orthorhombic InS: calculated and measured properties

Electron mass. Measurements give 0.4 m_e (orthorhombic). Calculations give 0.232 m_e with DFT-LDA, 0.274 m_e with TASK, 0.3 m_e with r2SCAN+rVV10, 0.252 m_e with hybrid DFT (HSE06), 0.237 m_e with DFT (PBEsol) and 0.27 m_e with DFT (r2SCAN).

Heat capacity at 300 K. Measurements give 49.5 J/(mol K) (heat capacity). Calculations give 47 J/(K mol InS) with PET-OMAD-S (machine-learned potential) and 46.56 J/(K mol InS) with DFT (PBEsol).

Formation energy. Experiment gives -138.1 kJ/mol, or -0.7157 eV/atom (formation enthalpy, 298.15 K) and -32 kcal/mol, or -0.694 eV/atom (formation enthalpy, 298 K). Calculations give -0.565 eV/atom with rev-vdW-DF2, -0.704 eV/atom with DFT (r2SCAN), -0.616 eV/atom with MACE-MPA-0+D3(BJ) (machine-learned potential), -0.568 eV/atom with vdW-DF3-opt2, -0.764 eV/atom with r2SCAN+D3(BJ)-ATM, -0.557 eV/atom with vdW-DF-cx, -0.706 eV/atom with r2SCAN+U+rVV10, -0.536 eV/atom with PET-OMAD-S (machine-learned potential), -0.534 eV/atom with DFT (PBEsol), -0.566 eV/atom with optB86b-vdW, -0.65 eV/atom with DFT-LDA, -0.66 eV/atom with HSE06+D3, -0.768 eV/atom with PET-MAD-S 1.6+D3(BJ) (machine-learned potential) and -0.719 eV/atom with PET-MAD-S 1.6 (machine-learned potential).

Electron mobility at 300 K. Experiment gives 50 cm²/(V s) (single crystal, 295 K, Hall mobility, Hall effect). Calculations give 189.1 cm²/(V s) with PBEsol on HSE06 bands + spin-orbit coupling.

Highest zone-center phonon (calculated without LO-TO splitting). Experiment gives 317.6 cm⁻¹ (single crystal, 300 K, Raman scattering). Calculations give 303.6 cm⁻¹ with MACE-MPA-0 (machine-learned potential), 308.9 cm⁻¹ with WC, 314 cm⁻¹ with PET-OMAD-S (machine-learned potential), 348 cm⁻¹ with HSEsol, 337.9 cm⁻¹ with r2SCAN+D3(BJ), 340.4 cm⁻¹ with PET-MAD-S 1.6 (machine-learned potential), 311.6 cm⁻¹ with rev-vdW-DF2 and 317.9 cm⁻¹ with DFT (PBEsol).

Band gap. Measurements give 1.9 eV (orthorhombic), 2.07 eV (β, orthorhombic, indirect), 2.07 eV (orthorhombic, 4.2 K) and 2.11 eV (orthorhombic, single crystal, 10 K, optical absorption). Calculations give 1.68 eV with hybrid DFT (HSE06), 2.19 eV with PBE0, 0.82 eV with DFT (PBEsol), 0.74 eV with DFT-LDA, 1.41 eV with r2SCAN+rVV10, 1.55 eV with GW (G0W0@PBE), 1.62 eV with HSE06+D3(BJ), 1.52 eV with GW (G0W0@PBEsol), 1.61 eV with mBJ, 0.91 eV with DFT (PBE), 2.04 eV with HSEsol, 1.77 eV with TASK, 1.25 eV with rSCAN and 1.29 eV with HLE17.

Density. In the lab it is 5.2 g/cm³ (orthorhombic, 298 K). Calculations give 5.33 g/cm³ with vdW-DF-cx, 5.15 g/cm³ with r2SCAN+U+rVV10, 5.18 g/cm³ with vdW-DF3-opt2, 5.18 g/cm³ with optB86b-vdW, 5.283 g/cm³ with DFT (PBEsol), 5.126 g/cm³ with r2SCAN+D3(BJ), 5.15 g/cm³ with rev-vdW-DF2, 5.15 g/cm³ with r2SCAN+rVV10, 5.38 g/cm³ with HSE06+D3 and 5.18 g/cm³ with HSEsol.